First-principles data

Ba2Cd3Sb4 [C222] was studied in r2SCAN, for the best-conducting or the mean polarisation, where its ħω_p of the lowest plasmon (most conductive polarisation or polarisation average) equals 9.83 eV.
Within r2SCAN meta-GGA, Sn [P6/mmm] is found to have a mass per unit volume of 7.16 g cm⁻³, a cohesive energy E_c of 3.13 eV per atom and a DOS(E_F) of 0.473 per eV per atom. When Sn (I41/amd) is measured, the cohesive energy is 3.14 eV per atom (0 K). When Sn (white, I41/amd) is measured, the density is 7.304 g/cm³ (293.15 K).
Within HSE06 hybrid DFT, NaBeF3 [P213] is found to have a calculated band-gap energy of 9.11 eV.
B4 magnesium selenide was studied in DD-r2SCANH with spin-orbit coupling, where its calculated band-gap energy equals 4.56 eV. In experiments on MgSe (zincblende, F-43m), the band gap is 4.0 eV.
AcCuSe₃Sn [Cmcm, orthorhombic] was studied in HSE06 hybrid DFT, where its calculated band-gap energy equals 1.25 eV.
Within PET-OMat-S (machine-learned potential), C₃Ti₂Zr [I4/mmm, tetragonal] is found to have a volume per atom of 11.3 Å³ per atom.
rock-salt cesium chloride was studied in r2SCAN meta-GGA, where its mass per unit volume equals 3.25 g cm⁻³ and its cohesive energy E_c equals 3.23 eV per atom. In the lab, it shows a density of 3.23 g/cm³ (halite type, high-temperature phase). In the lab, CsCl (Pm-3m) shows a cohesive energy of 153.1 kcal/mol.
Within r2SCAN meta-GGA, AlTaWO7 [R3m] is found to have a mass per unit volume of 4.28 g cm⁻³ and a cohesive energy E_c of 6.73 eV per atom.
Within DFT (PBEsol), Cd₂SeTe₂Zn [I4̄m2, tetragonal] (remark: doubtful) is found to have a low-frequency dielectric constant of 12.6.
BiPbTi₆ [F4₁32, cubic] was studied in r2SCAN meta-GGA, where its mass per unit volume equals 7.77 g cm⁻³, its cohesive energy E_c equals 4.32 eV per atom and its DOS(E_F) equals 0.96 per eV per atom.
Within r2SCAN meta-GGA, WTeO5 [P21] is found to have a volume per atom of 15.4 Å³ per atom.
Br₂ClCu₄I [Pm, monoclinic] was studied in r2SCAN+rVV10, where its magnetic moment equals 0.00 μB/atom.
O₅SbV [P2₁/m, monoclinic] was studied in r2SCAN+rVV10, where its volume per atom equals 11.6 Å³ per atom.
KCu3S2 [P-3m1] was studied in r2SCAN meta-GGA, where its volume per atom equals 23.3 Å³ per atom. When KCu3S2 (C2/m) is measured, the volume is 18.23 Å³/atom (diffraction).
Within DFT-LDA, Mg8Zr2As3Se7 [R-3m] is found to have a mass per unit volume of 4.90 g cm⁻³ and a DOS(E_F) of 0.17 per eV per atom.
Within HSE06 hybrid DFT, marcasite iron disulfide [Pnnm, orthorhombic] (ε_[001] = +1.5%, uniaxial) is found to have a calculated band-gap energy of 2.19 eV.
Within DFT (PBEsol), Au (gold) [Fm3̄m, cubic] is found to have an a of 4.081 Å, a mass per unit volume of 19.24 g cm⁻³, a mean nearest-neighbour (NN) spacing of 2.886 Å and an average distance from Au to its 12 nearest neighbors of 2.886 Å. Experimentally, it has a = 4.079 Å (fcc, 298 K, X-ray diffraction) and a density of 19.3 g/cm³ (pure).
Hf₂Lu₂S₃Si [P6₃/mmc, hexagonal] (without spin polarization) was studied in DFT (PBE), where its elastic shear modulus equals 60 GPa and its E equals 152 GPa.
ZrMoC [I41md] was studied in revPBE (remark: doubtful: it includes the strain energy of another functional's geometry), where its E_form equals -0.33 eV per atom.
cubic zinc telluride ((001)-plane biaxial strain: +0.8%) was studied in PBE+D3(BJ), where its lowest zone-center optical phonon frequency (negative if imaginary) equals 192.1 cm^-1.
Within HSE06 hybrid DFT, K₂LuS₄Sc [R3̄m, rhombohedral] is found to have a calculated band-gap energy of 3.02 eV.
Within DFT (PBE), Pd₃Pt₂RhSi₃ [Amm2, orthorhombic] is found to have a bulk modulus B of 192 GPa.
InGaBP3 [Imm2] was studied in DFT (PBEsol), where its lowest zone-center optical phonon frequency (negative if imaginary) equals 66.41 cm^-1, its κ_l,avg (300 K) equals 23.29 W m-1 K-1 and its average lattice thermal conductivity of the isotopically pure crystal at 300 K equals 23.67 W m-1 K-1.
Co₈Fe₄Y [I4/mmm, tetragonal] was studied in r2SCAN meta-GGA, where its maximum on-site magnetic moment equals 2.93 Bohr magnetons, its J_s equals 1.77 T, its magnitude of the spin polarization at the Fermi level equals 68 % and its energy of the lowest non-ferromagnetic order relative to the ferromagnetic state equals 199.4 meV per magnetic atom.
Rh [Fm-3m] (at 20 GPa) was studied in DFT-LDA, where its density of electronic states g(E) within roughly 0.2 eV on either side of the Fermi level equals 1.106 states/eV per atom, its average v_F equals 6.921 10⁵ m/s, its modulus of rigidity (Hill average) equals 220.2 GPa, its E_Hill equals 562.0 GPa, its C11 equals 633.0 GPa and its C12 equals 311.6 GPa. Measurements on Rh (Fm-3m) at ambient pressure find a Young's modulus of 379 GPa (293 K, low reliability) and a C11 of 413 GPa (single crystal). Measurements on Rh (fcc, Fm-3m) at ambient pressure find a shear modulus of 147 GPa and a C12 of 194 GPa (300 K).
Cu₂NaS₂ [P3̄m1, trigonal] was studied in anisotropic Eliashberg theory in PBEsol, where its anisotropic Eliashberg T_c equals 0.0 K.
Within PET-MAD-S 1.6 (machine-learned potential), Na8Al3InPb4 [P-6m2] is found to have a C11 of 33.10 GPa, a C12 of 35.47 GPa, a C13 of 8.15 GPa, a C33 of 33.47 GPa and a C44 of 9.80 GPa.
HgIn₂Se₄ (mercury indium selenide) [I4̄, tetragonal] was studied in r2SCAN+rVV10, where its maximum eigenvalue of the hole effective-mass tensor equals 0.74 m_0, its energy separation to the next band at the valence band maximum equals 0.00 eV, its minimum CB to CB+1 separation ΔE_min around the CBM equals 1.79 eV, its minimum splitting between the top two valence bands near the VBM equals 0.00 eV, its splitting between the spin-up and spin-down conduction band minima equals 0.00 eV and its depth of the highest opposite-spin valence state below the valence band maximum equals 0.00 eV.
LaLiTe₂ [R3̄m, rhombohedral] was studied in r2SCAN+rVV10, where its magnetic moment equals 0.00 μB/atom.
4H-tin disulfide [P6₃mc, hexagonal] was studied in rev-vdW-DF2, where its mass per unit volume equals 4.37 g cm⁻³ and its energy above the convex hull of competing phases equals -34 meV atom⁻¹. As measured, SnS2 (berndtite, P-3m1) has a density of 4.5 g/cm³ (synthetic).
Li₂PS₄Tm₃ [R3m, rhombohedral] (temperature: 300) was studied in Boltzmann equation in PET-OMat, on a structure that the potential relaxed and DFT didn't, where its MLIP-BTE fraction of phonon thermal conductivity arising from intermode tunneling at 300 K equals 3 %, its fraction of the scattering of heat-carrying phonons arising from four-phonon (4ph) processes at 300 K in a Boltzmann transport calculation with a machine learning interatomic potential (MLIP) equals 8 % and its Λ_50 at 300 K (phonon BTE, MLIP) equals 39.5 nm.
Within DFT (PBE), H3B7O9 [R3] is found to have a mass per unit volume of 0.71 g cm⁻³, an energy above the convex hull of competing phases of 32 meV atom⁻¹ and a cohesive energy E_c of 5.99 eV per atom.